Computed values

Formula  Space group  Case  Method  Driving force to decompose in water at pH 7 and 1.23 V [eV per atom]  Share of its atoms other than O and H that dissolve or leave as gas at pH 7 and 1.23 V [%]  Volume of the solids with oxygen that it turns into at pH 7 and 1.23 V, over its own
FeZr7O16  P1  pH: 7  a Pourbaix diagram (r2SCAN, with tabulated energies of ions and oxides)  0.07  0.00  1.0